Computed values

compound & space group & system & method & remark & result & experiment \\
\hline
YZr$_{4}$N$_{4}$ & #12 & (31-2) face, slab: large & BEEF-vdW, on RPBE's structures & - & adsorption energy ΔE_H calculated with the BEEF-vdW functional -0.66 eV & - \\
Pnma MoO3(100) on I4/mmm Pr2O2Te(102) & - & - & r2SCAN+rVV10 & - & interfacial work of separation 0.69 J/m^2; minimum distance across the interface d$_{min}$ 2.44 Å; dipole-induced potential shift at the interface 2.66 eV & - \\
NbV$_{4}$W$_{5}$ & #123 & (110) face, 6.5 Å film & r2SCAN+SOC & doubtful: it includes the strain energy of another functional's geometry & specific surface energy 3.1 J/m^2 & - \\
B$_{2}$Ca$_{2}$O$_{5}$/gallium nitride insulator-semiconductor interface & - & - & r2SCAN with hybrid band edges & a learned potential made the glass; this method failed a lab check: barrier for electrons & conduction-edge offset (B$_{2}$Ca$_{2}$O$_{5}$ relative to GaN) 2.852 eV & - \\
a-Ag$_{5}$Ga$_{25}$Te$_{70}$ & - & - & r2SCAN with HSE06's shift & a learned potential made the glass; this method failed a lab check: Tauc gap, between like materials & theoretical Tauc band gap 0.732 eV & - \\
Ti$_{2}$W$_{2}$CN & #44 & - & DFT-HSE06 & - & electronic density of states near the Fermi level (within about 0.2 eV) 0.502 states/eV per atom & - \\
InSbSe$_{4}$ & #10 & holes & r2SCAN + spin-orbit coupling & The undoped crystal's own electrons and holes change the coefficient by 10 μV/K or more up to 10²⁰ per cm³ at 300 K, up to 10²¹ at 600 K and up to 10²¹ at 900 K, and the second set's often at heavier doping and lower temperature too. Those values, of which some even have their sign reversed, hang on the overlap, and on giving electrons and holes the same relaxation time. r2SCAN can close a real gap. HSE06 gives these bands a gap of 0.11 eV & Seebeck coefficient (1e+18 cm⁻³ doping, 300 K) 8 uV/K; Seebeck coefficient (1e+19 cm⁻³ doping, 300 K) 9 uV/K; Seebeck coefficient (1e+20 cm⁻³ doping, 300 K) 17 uV/K; Seebeck coefficient (1e+21 cm⁻³ doping, 300 K) 49 uV/K & - \\
BaGe$_{3}$ & #194 & (10-11) face, terminated by 2 Ge over Ba & DFT-r2SCAN & - & directionally averaged tensile surface stress 0.7 N/m & - \\
FrPt$_{2}$S$_{3}$ & #166 & - & r2SCAN+rVV10 shifted to the HSE06 gap & - & refractive index for 589 nm light polarised normal to the c axis 3.34; n (E ∥ c, λ = 589 nm) 2.56 & - \\
AuSn$_{4}$(110)/beryllium telluride (110) interface & - & - & r2SCAN+rVV10 & this method failed a lab check: work of separation & interfacial work of separation 0.437 J/m^2 & - \\
Ba6Ge2NF & P21/c & - & r2SCAN+rVV10 & - & m$_{h}$* (18° from a) 0.63 m₀; effective hole mass along a direction tilted 18° from the normal to the a–b plane 0.92 m₀; hole effective mass along the b axis 1.0 m₀ & - \\
Ca$_{2}$NiPtO$_{6}$ & #164 & - & DFT-HSE06 & doubtful: it includes the strain energy of another functional's geometry & E$_{form}$ -1.6 eV atom⁻¹ & - \\
ScBi2 & I4/mmm & - & r2SCAN+rVV10 & - & imaginary part of the interband dielectric function at 0.5 eV 36; imaginary part of the interband dielectric function at 0.75 eV 63; imaginary part of the interband dielectric function at 1 eV 56; imaginary part of the interband dielectric function at 1.25 eV 33; imaginary part of the interband dielectric function at 1.5 eV 27; imaginary part of the interband dielectric function at 2 eV 20 & - \\
Mg$_{2}$SiO$_{4}$ & #227 & +1.5% uniaxial strain along [111] & DFT-r2SCAN & - & wavenumber of the lowest-lying optical phonon at the Brillouin zone centre (negative if imaginary) 209.8 cm-1; average κ$_{L}$ at 300 K 31.68 W m-1 K-1; lattice thermal conductivity perpendicular to the c axis at 300 K 31.95 W m-1 K-1; lattice thermal conductivity in the c direction at 300 K 31.13 W m-1 K-1; lattice thermal conductivity (κ$_{xx}$ + κ$_{yy}$ + κ$_{zz}$)/3 at 300 K with one isotope per element 32.67 W m-1 K-1 & unstrained Mg2SiO4 (forsterite, Pnma): thermal conductivity 3.3 W/(m K) (ceramic), thermal conductivity 3 W/(m K) (ceramic, 298 K) \\
anatase TiO$_{2}$ & - & n-type carriers & HSE06 + spin-orbit coupling & - & Seebeck coefficient (1e+18 cm⁻³ doping, 300 K) -475 uV/K; Seebeck coefficient (1e+19 cm⁻³ doping, 300 K) -280 uV/K; Seebeck coefficient (1e+20 cm⁻³ doping, 300 K) -111 uV/K; Seebeck coefficient (1e+21 cm⁻³ doping, 300 K) -28 uV/K & - \\
GdTa3O9 & P-1 & - & DFT-r2SCAN & - & magnetic moment per atom 0.0 μB per atom & - \\
beta-NaFeO2-type MgSiN$_{2}$ & - & - & GW (G0W0@r2SCAN) & - & theoretical VBM–CBM gap 6.3 eV & band gap 5.6 eV (wurtzite-type superstructure, orthorhombic, powder, X-ray absorption and emission spectroscopy) \\
Ca$_{2}$GeTe$_{4}$ & #62 & - & r2SCAN+rVV10 & - & energy above the hull (EAH) 66 meV per atom; cohesion energy 3.70 eV atom⁻¹; D$_{calc}$ 4.41 g/cm^3; formation energy E$_{f}$ calculated with spin–orbit coupling (SOC) -1.050 eV atom⁻¹ & - \\
Cs$_{2}$CuF$_{6}$ & #139 & - & DFT-HSE06 & - & theoretical VBM–CBM gap 2.1 eV & - \\
LaNbO4 & I41/a & Eu on La's site, in the growth that favours it most & r2SCAN with HSE06 band edges & further charges may be stable & ΔE$_{f}$(q = 0) with the Fermi energy at the VBM 0.07 eV; ΔE$_{f}$(q = -1) with the Fermi energy at the VBM 3.63 eV & - \\
Ba2InSbSe5 & Cmc21 & Sn on Sb's site, in the growth that favours it most & r2SCAN+rVV10 with HSE06 band edges & further charges may be stable; By its imaginary polar vibration the perfect crystal would distort at 0 K, and these numbers are for the undistorted form & ΔE$_{f}$(q = +1) with the Fermi energy at the VBM -0.32 eV; ΔE$_{f}$(q = -1) with the Fermi energy at the VBM 0.88 eV & - \\
interface between thallium(0001) and titanium disilicide (010) (C54 type) & - & - & r2SCAN+rVV10 & - & interfacial work of separation 1.15 J/m^2; work of adhesion (capped at twice the metal surface energy) 0.94 J/m^2; contact angle (CA) 0 °; equilibrium interface separation d$_{eq}$ 2.02 Å & - \\
CsCl-type AuZn & - & (111) face, terminated by Au over Zn & DFT-r2SCAN & - & vacuum work function 4.6 eV & - \\
InAlN$_{2}$ & #33 & - & a fit to the RPA's screening (on r2SCAN's bands) & - & screening wavenumber 1.36 Å⁻¹ & - \\